Simulation summary

We ran DFT-HSE06 on ErZnF5 (space group C2/c) (remark: 4f levels left out) and found that its calculated smallest valence-to-conduction band separation at the same k-point is 7.04 eV.

When ZrTiO4 (space group I41/amd) is calculated with DFT-HSE06, the calculated smallest valence-to-conduction band separation at the same k-point is 5.16 eV, the ρ is 4.61 g/cm^3 and the decomposition energy (negative if stable) is 95 meV atom⁻¹. In the lab, ZrTiO4 (alloy, Pbcn) shows a band gap of 3.65 eV (diffuse reflectance at room temperature). In the lab, ZrTiO4 (orthorhombic, Pbcn) shows a density of 5.15 g/cm³ (theoretical density from unit cell).

When Ge₂PoI₂ (space group R3m) is calculated with DFT-HSE06, the calculated smallest valence-to-conduction band separation at the same k-point is 1.02 eV.

When BaMnSb₂ (space group Imm2) is calculated with DFT-HSE06, the calculated smallest valence-to-conduction band separation at the same k-point is 0.54 eV.

We ran DFT-HSE06 on Mg₂Al₂Se₅ (space group P3̄m1) and found that its calculated smallest valence-to-conduction band separation at the same k-point is 2.06 eV.

We ran DFT-HSE06 on CdSb₆S₈I₄ (space group P1̄) and found that its calculated smallest valence-to-conduction band separation at the same k-point is 2.25 eV.

We ran DFT-HSE06 on Cs5Cd2F9 (space group I4/mmm) and found that its calculated smallest valence-to-conduction band separation at the same k-point is 6.55 eV.

We ran DFT-HSE06 on Sr₃Mg₄Zn₂N₆ (space group P3̄m1) and found that its calculated smallest valence-to-conduction band separation at the same k-point is 2.25 eV.

When sodium selenide (Na₂Se) (space group P6₃/mmc) is calculated with HSE06+D3, the calculated smallest valence-to-conduction band separation at the same k-point is 2.71 eV, the ρ is 2.83 g/cm^3 and the decomposition energy (negative if stable) is 182 meV atom⁻¹. Experiment gives Na2Se (Fm-3m) a density of 2.5 g/cm³.

When NaAuCl₂ (space group C2/m) is calculated with HSE06+D3, the calculated smallest valence-to-conduction band separation at the same k-point is 4.88 eV and the ρ is 4.87 g/cm^3.

We ran DFT-HSE06 on DySCl (space group Pmmn) (remark: 4f levels left out) and found that its calculated smallest valence-to-conduction band separation at the same k-point is 3.81 eV.

When BaMg₂Se₃ (space group Cmc2₁) is calculated with DFT-PBEsol, the calculated smallest valence-to-conduction band separation at the same k-point is 2.42 eV.